DFT results

monoclinic IrNi₄Ti in C2/m by r²SCAN+SOC => orbital contribution to the Ti magnetic moment with spins oriented along [1 0 −0.16] -0.004 Bohr magnetons, orbital moment μL of Ti for b-axis magnetisation -0.002 Bohr magnetons
Ba2AgZn7 in P-4m2 by DFT (r2SCAN) => density ρ 6.27 g/cm³
tetragonal Nb₂SrLi₂O₇ in I4/mmm, biaxial ε∥ = -0.5%, (001) plane by GW (G0W0@PBE) => theoretical min. direct gap 3.512 eV
(112̄3)-oriented rhombohedral As₁₀S₁₂O₁₂ surface in R3̄m by r²SCAN+rVV10 => surface energy γ 0.15 J/m^2
monoclinic PdPb₂Br₆ in P2₁/c, electrons in the conduction band by r²SCAN+SOC (remark: The undoped crystal's own electrons and holes change the coefficient by 10 μV/K or more up to 10¹⁸ per cm³ at 900 K, and the second set's often at heavier doping and lower temperature too. Those values hang on the gap, and on giving electrons and holes the same relaxation time. r2SCAN usually makes a gap too narrow. HSE06 gives these bands a gap of 2.34 eV) => S at carrier concentration 1e+18 cm⁻³ and T = 300 K -668 μV/K, S at carrier concentration 1e+19 cm⁻³ and T = 300 K -470 μV/K, S at carrier concentration 1e+20 cm⁻³ and T = 300 K -276 μV/K, S at carrier concentration 1e+21 cm⁻³ and T = 300 K -101 μV/K
orthorhombic ZrPdCoSi₂ in F222 by PBEsol+DMFT => maximum PM-phase persistent d-shell moment 0.350 Bohr magnetons, largest instantaneous d-shell moment m_inst 1.400 Bohr magnetons, quasiparticle mass enhancement 1.324
Cs3Bi2Br9 in P-3m1, electrons by r²SCAN+SOC => (PF/τ)_max (300 K) 3.5 ×10¹⁰ W/(m K² s), (PF/τ)_max (600 K) 9.1 ×10¹⁰ W/(m K² s), (PF/τ)_max (900 K) 13 ×10¹⁰ W/(m K² s)
monoclinic Zn₁₁AgMg₁₇ in Cm by DFT (r2SCAN) => ρλ product along the least favorable axis 18.8 ×10⁻¹⁶ Ω m²
orthorhombic GaLiS₂ in Pna2₁, electrons in the conduction band by HSE06+SOC => S at carrier concentration 1e+18 cm⁻³ and T = 300 K -368 μV/K, S at carrier concentration 1e+19 cm⁻³ and T = 300 K -182 μV/K, S at carrier concentration 1e+20 cm⁻³ and T = 300 K -75 μV/K, S at carrier concentration 1e+21 cm⁻³ and T = 300 K -68 μV/K
cubic Ni₄MgNd in F4̄3m by DFT (r2SCAN) => colour parameter L* 80, a* value 3, CIE b* 9, CIELAB chroma C* 9
orthorhombic AlScCa₂S₅ in Cmc2₁ by r²SCAN+SOC => valence-band spin splitting Δv 0.00 meV, conduction band spin-splitting energy 0.00 meV
W4Mo4Cr in Fmmm by DFT (r2SCAN) => ε2^inter(0.5 eV) 30, ε2^inter(0.75 eV) 28, ε2^inter(1 eV) 23, ε2^inter(1.25 eV) 23, ε2^inter(1.5 eV) 29, ε2^inter(2 eV) 28
Nd2Zr2O7 in Fd-3m by DFT (r2SCAN) => square root of the per-axis mean-square displacement (MSD) of Nd at 298 K 0.088 Å, square root of the per-axis mean-square displacement (MSD) of Zr at 298 K 0.061 Å, square root of the per-axis mean-square displacement (MSD) of O at 298 K 0.081 Å
triclinic Nb₄O₁₁ in P1 by derived from HSE06, and from the study of self-trapping (r²SCAN, with the carrier's self-interaction removed), with any spin-orbit correction => theoretical separation of the self-trapped hole level from the CBM (any SOC correction included in the gap) 1.83 eV
Gd3FeO6 in Cmc21 by r²SCAN+U => average QTAIM charge of Gd 2.15 e, average QTAIM charge of Fe 1.73 e, average QTAIM charge of O -1.36 e
(010)-oriented monoclinic WYN₃ surface in C2/m, 5.3 Å thick film by MS-PBEl (remark: doubtful: it includes the strain energy of another functional's geometry) => surface energy γ 1.38 J/m^2
V2Mn3Si in Cmmm by DFT (r2SCAN) (remark: metallic, and in good metals electrons carry most of the heat) => K/G 1.22, longitudinal sound velocity 5.93 km/s, shear wave velocity 3.71 km/s, vm 4.09 km/s, Debye temp. 514 K, lower limit of lattice thermal conductivity 1.3 W/m-K
monoclinic PtCuLa₂O₆ in C2/m by hybrid DFT (HSE06) => magnitude of the largest Cu magnetic moment within atomic spheres 0.74 Bohr magnetons
tetragonal Ga₂Th in I4₁/amd by DFT (r2SCAN) => Ga quadrupolar coupling magnitude 9.29 MHz, position of the highest-frequency peak in the gallium NQR spectrum 4.67 MHz
Pd2Tl3 in P-3m1, -2.4% biaxial strain in the (10-10) plane, other dimensions held by TM => mean density of states in a window of roughly ±0.2 eV centred on EF 0.277 states/eV per atom, strain energy 17.37 meV per atom, mean biaxial stress (tension positive) -5.640 GPa
rhombohedral PtS₂ in R3̄m by HSE06+SOC => Seebeck coefficient α at 900 K without doping -522 μV/K
tetragonal AlCu₂Ni in I4/mmm by MACE-MPA-0 (machine-learned potential) => formation enthalpy -0.28 eV/atom
orthorhombic MoN in Cmce by DFT (r2SCAN) => average volume per atom 10.1 Å³/atom; vs observed: MoN (P63mc): volume 10.01 Å³/atom (diffraction)
orthorhombic Ti₂PbCaO₆ in Pmn2₁ by r²SCANh => formation enthalpy -2.98 eV/atom
hexagonal Rh₆HfGe₄ in P6̄m2 by DFT (r2SCAN) => Vzz at the Hf nucleus -10.4 ×10²¹ V/m², quadrupole asymmetry parameter for hafnium 0.00, Hf quadrupolar coupling magnitude 846 MHz, position of the highest-frequency peak in the hafnium NQR spectrum 181 MHz
inverse perovskite InNd₃N by DFT (r2SCAN) => intraband plasma frequency Ωp 3.2 eV, Fermi velocity vF (rms) 0.53 ×10⁶ m/s, density of states at the Fermi level for both spins 0.36 per eV per atom, λe-ph 0.27, transport EPC parameter 0.30, phonon energy ħω where cumulative λtr(ω) reaches λtr/2 14 meV
tetragonal ZnAg₂O₄ in I4₁/a, fixed Ag₂CdO₄ cell by HISS => theoretical min. direct gap 2.577 eV
AcHgO6I in P312, +1.5% biaxial strain in the (0001) plane by DFT-PBEsol => average volume per atom 15.7 Å³/atom
monoclinic PuPb₂TlCl₈ in P2/m by r²SCAN+U => Vzz at the Tl nucleus 5.36 ×10²¹ V/m², quadrupole asymmetry parameter for thallium 0.21, Vzz at the Pb nucleus -10.3 ×10²¹ V/m², quadrupole asymmetry parameter for lead 0.67
(110)-oriented cubic Mg₂SiO₄ surface in Fd3̄m, top layer half a plane of MgO₂, then MgSiO₂, from the bulk band edges by hybrid DFT (HSE06) => conduction band minimum below the vacuum level 0.13 eV
Ba(O2)2 in C2 by DFT (r2SCAN) => hole effective mass at 22° from the c axis 3.9 m_e, hole mass 9° off [101] 5.7 m_e, effective hole mass parallel to b 13 m_e
tetragonal ordered Sr₀.₂₅Ca₀.₇₅S in P4/mmm by DFT (r2SCAN) (remark: doubtful) => me* 0.42 m_e